DFT results

Crystal  Space group  System  Theory  Remark  Result  experiment
iron ditelluride (FeTe2)  Pa-3, #205  (100) surface, differently terminated  r2SCAN+rVV10  -  surface energy σ 0.60 J/m²  -
pyrochlore bismuth platinate  -  -  DFT-PBEsol  -  crystal density 10.89 g/cc  -
lithamide (LiNH2)  I-4, #82  -  DFT-HSE06  -  calculated smallest valence-to-conduction band separation at the same k-point 5.25 eV  -
YAlCl  P-3m1, #164  -  r2SCAN+rVV10  -  crystal density 3.36 g/cc; decomposition energy ΔEd (compound minus competing phases) 100 meV per atom; cohesive energy Ec 4.55 eV per atom; DOS at EF 0.30 per eV per atom  -
TiPS3  R-3  sheet, 1 layer  DFT-r2SCAN  doubtful: it includes the strain energy of another functional's geometry  cleavage energy -0.01 J/m²  -
indium oxide chloride (InOCl)  Pmmn, #59  -  DFT-HSE06  -  calculated Eg 4.00 eV  -
CsGaO2  Ima2, #46  -  DFT-r2SCAN  -  V/N 17.9 Å3/atom  -
V2SbS4Cl3  P3, #143  -  DFT-r2SCAN  -  formation energy from the elements -1.00 eV per atom  -
In6P5As  P3m1, #156  -  DFT-PBE  -  lattice parameter a 4.228 Å; c lattice constant 20.84 Å  -
TlFeS2  C2/m, #12  -  DFT-HSE06  -  calculated Eg 2.18 eV  -
Ga3PSb2  Imm2  -  SCAN  -  calculated direct band gap 0.269 eV  -
TiAlRu2  P4/mmm, #123  -  PW91  doubtful: it includes the strain energy of another functional's geometry  formation energy from the elements -0.74 eV per atom  -
NaPdCd2  Fm-3m  -  r2SCAN, for the best-conducting or the mean polarisation  -  ħω_p of the lowest plasmon (most conductive polarisation or polarisation average) 7.60 eV  -
AuTe2I  Pmma, #51  -  r2SCAN+D3  -  V/N 31.0 Å3/atom  volume 30.24 Å³/atom (diffraction)
yttrium hypocarbide (Y2C)  R-3m, #166  +1.5% uniaxial strain parallel to [0001]  DFT-PBEsol  -  lowest ω_opt(Γ) (< 0 if imaginary) 134.6 cm^-1; e-ph resistivity at room temperature (I ∥ ab) 35.84 uOhm cm; e-ph resistivity at room temperature (I ∥ c) 105.7 uOhm cm; λe-ph 0.285; conduction-electron mean free path at room temperature 4.558 nm  unstrained Y2C (R-3m): resistivity 217 μΩ cm (polycrystal, 300 K), resistivity 446 μΩ cm (293 K)
PdBrCl  P-1, #2  -  optB86b-vdW  -  magnetization M 0.00 μ_B/atom  -
PdSiS  Pca21  -  DFT-r2SCAN  -  magnetization M 0.00 μ_B/atom  -
ThAu2Al2  P4/nmm, #129  -  PBEsol with the coupling to phonons  -  Sommerfeld coefficient 6.32 mJ/(mol K²)  -
LiCo2As2  I4/mmm, #139  -  DFT-r2SCAN  -  crystal density 6.16 g/cc; decomposition energy ΔEd (compound minus competing phases) 69 meV per atom; cohesive energy Ec 3.64 eV per atom; DOS at EF 0.44 per eV per atom  -
Hf2TaO2N3  Cmcm, #63  -  DFT-r2SCAN  -  formation energy from the elements -2.41 eV per atom  -
LiBeAs  P4/nmm, #129  (100) surface, 11.3 Å thin film  HSE06@PBE  -  conduction band minimum below the vacuum level 2.68 eV  -
CsMnAu5Zn2  P1, #1  -  DFT-r2SCAN  -  modulus of rigidity 19 GPa; elastic modulus (E) 51 GPa  -
Na4IF3  Pm-3m  -  DFT-r2SCAN  -  electron effective mass m* 0.47 m₀  -
BaHgBO3  C2/m, #12  -  r2SCAN, of the electrons alone, at long wavelengths  -  refraction index 1.911; birefringence δ 0.212  -